- B8 barium oxide: r²SCAN ε_elec from r2SCAN 4.18 [lab value: BaO (Fm-3m): electronic permittivity 3.83]
- Ti₃WHfC₅ (R3m), +3% strain along [0001], no Poisson relaxation: GGA-PBEsol computed band-gap energy 0.00 eV
- TlNaS₂ (Fdd2): r²SCAN E_form -0.69 eV/atom
- L12 Al₃Li: r²SCAN electron-phonon coupling parameter 0.377, mean free path of electrons at 300 K 18.59 nm
- AlRhMgLi (F-43m): r²SCAN electrical resistivity at 300 K 7.0 μΩ·cm
- rhombohedral sodium azide, -0.8% equibiaxial strain in (0001): GGA-PBEsol lowest zone-centre optic mode frequency (negative when imaginary) 127.8 cm^-1
- Bi3IBr (C2/m): r2SCAN+rVV10 crystallographic density Dx 7.48 g cm⁻³, energy relative to competing phases 21 meV/atom, crystal binding energy relative to isolated atoms 2.45 eV/atom, D(EF) 0.00 per eV per atom
- Th₂YbLa₂ (R-3m): r²SCAN magnetic moment 0.00 μB/atom